Simulation summary

Cd<sub>3</sub>ZnSTe<sub>3</sub> (space group R3m, No. 160) (+3% biaxial strain in the (11-20) plane) was studied in PET-OMat-S+D3(BJ) (machine-learned potential), where its frequency of the lowest Γ-point optical mode (negative values denote imaginary frequencies) equals 21.37 cm-1.

Within r2SCAN meta-GGA, CrPd<sub>2</sub>Pt<sub>5</sub> (space group I4/mmm, No. 139) is found to have a fractional change in magnetic moment per fractional change in volume of 0.76 and a hydrostatic bulk modulus of 229 GPa.

Within r2SCAN meta-GGA, NbMn<sub>4</sub>In (space group F-43m, No. 216) is found to have a total magnetic moment per atom of 0.0 μB per atom.

A sheet of Au3Ga3Se4Te2 was studied in DFT-LDA, where its density of states within about 0.2 eV of the Fermi energy equals 0.260 states/eV per atom.

FeON (space group I4/mmm, No. 139) was studied in r2SCAN meta-GGA, where its elastic constant C<sub>11</sub> equals 254 GPa, its elastic constant C<sub>12</sub> equals 59.4 GPa, its elastic constant C<sub>13</sub> equals 111 GPa, its elastic constant C<sub>33</sub> equals 397 GPa, its elastic constant C<sub>44</sub> equals 35.5 GPa and its elastic constant C<sub>66</sub> equals 50.8 GPa.

Within r2SCAN meta-GGA, Sc<sub>2</sub>ZnC (space group P6<sub>3</sub>/mmc, No. 194) is found to have a real part of the dielectric function at 633 nm of 2.9 and an imaginary part of the dielectric function at 633 nm of 11.

CsK2TlBr6 (space group R3) was studied in r2SCAN+rVV10, where its Cs 5p PDOS per atom integrated over occupied states equals 6.0, its Cs 5p-band center vs. VBM (occupied states) equals -6.43 eV, its K 3p PDOS per atom integrated over occupied states equals 6.0, its K 3p-band center vs. VBM (occupied states) equals -11.62 eV, its Tl 6s PDOS per atom integrated over occupied states equals 1.1 and its Tl 6s-band center vs. VBM (occupied states) equals -5.02 eV.

Fr<sub>2</sub>HfH<sub>6</sub> (space group P-3m1, No. 164) was studied in DFT (PBEsol), where its orientationally averaged effective hole mass (harmonic average) equals 0.649 mₑ.

Within r2SCAN+rVV10, Sr<sub>2</sub>GeTeSe<sub>5</sub> (space group Cmc2<sub>1</sub>, No. 36) is found to have a density ρ of 5.12 g/cc.

Within r2SCAN meta-GGA, Sr2H2IBr (space group P4mm) is found to have a r2SCAN E<sub>g</sub> w/o SOC of 4.00 eV.

Within r2SCAN + SOC, holes in α-MgCl2 (space group R-3m) is found to have an absolute Seebeck coefficient S(T = 900 K) at doping level N = 1e+18 cm⁻³ of 780 μV/K, an absolute Seebeck coefficient S(T = 900 K) at doping level N = 1e+19 cm⁻³ of 581 μV/K, an absolute Seebeck coefficient S(T = 900 K) at doping level N = 1e+20 cm⁻³ of 385 μV/K and an absolute Seebeck coefficient S(T = 900 K) at doping level N = 1e+21 cm⁻³ of 202 μV/K.

Sc2InAl2N5 (space group R-3m) (-1.2% biaxial strain in the (0001) plane) was studied in PET-MAD-S 1.6 (machine-learned potential), where its strain energy equals 5.102 meV atom⁻¹ and its mean in-plane normal stress in the tension-positive convention equals -6.733 GPa.

Within r2SCAN+rVV10, P42/mnm CrO2(100) on I4/mmm WSi2(101), fit 4 is found to have an interfacial work of separation of 3.17 J m⁻², a shortest interfacial contact distance of 1.63 Å and a work function difference (CrO<sub>2</sub> minus WSi<sub>2</sub>) of 1.04 eV.

A chemically disordered alloy of Sr<sub>3</sub>V<sub>1.5</sub>Mn<sub>0.5</sub>O<sub>7</sub> (space group I4/mmm, No. 139) was studied in HSE06 hybrid DFT, where its theoretical band gap equals 1.9 eV.

Zr<sub>2</sub>GaSi<sub>2</sub> (space group C2/c, No. 15) was studied in PET-OMat-S (machine-learned potential), where its isotropic shear modulus μ (Hill approximation) equals 48.17 GPa, its VRH Young's modulus equals 127.2 GPa, its polycrystalline Poisson's ratio ν (Hill average) equals 0.320, its longitudinal sound velocity v<sub>l</sub> (polycrystalline) equals 5.535 km/s, its speed of sound (shear waves, polycrystal) equals 2.848 km/s and its elastic-constant Debye temperature T<sub>D</sub> equals 367.6 K.

amorphous Al0.8Hf0.2O0.97N0.42 on GaN was studied in dielectric-dependent PBE0 (remark: a learned potential made the glass), where its theoretical insulator bandgap E<sub>g</sub> equals 5.131 eV.

Within r2SCAN meta-GGA, Rb<sub>2</sub>TiSi<sub>6</sub>O<sub>15</sub> (space group Cc, No. 9) is found to have an elastic constant C<sub>46</sub> of -8.2 GPa.

Within r2SCAN meta-GGA, AuSnP2 (space group C2/m) is found to have an avg. Bader charge (Au) of -0.44 e, an avg. Bader charge (Sn) of 0.71 e and an avg. Bader charge (P) of -0.13 e.

Within HSE06 hybrid DFT, Ca6As3P (space group P21/c) is found to have a theoretical band gap of 1.7 eV.

Within r2SCAN meta-GGA, Na<sub>3</sub>Cd<sub>2</sub>OsO<sub>6</sub> (space group C2/m, No. 12) is found to have a ⟨μ<sub>spin</sub>(Os)⟩ including induced moments of 2.88 μ_B.

Within r2SCAN meta-GGA, CaIrZnAl (space group C2/m, No. 12) is found to have a reflectance (λ = 450 nm) of 53 %, a reflectance (λ = 550 nm) of 53 %, a reflectance (λ = 633 nm) of 53 % and a reflectance (λ = 650 nm) of 54 %.

La2Te3 (space group I-42d) was studied in r2SCAN+rVV10, where its Te 5p-band center vs. VBM (occupied states) equals -2.08 eV.

Sr2Ir4SnGe3 (space group P-4m2) was studied in r2SCAN meta-GGA, where its interband contribution to ε<sub>2</sub> at 3 eV equals 8.3 and its interband contribution to ε<sub>2</sub> at 5 eV equals 6.2.

Be3(PO4)2·2H2O (space group C2/c) was studied in r2SCAN+rVV10, where its V/N equals 9 Å³/atom. In experiments on it, the volume is 9.15 Å³/atom (diffraction).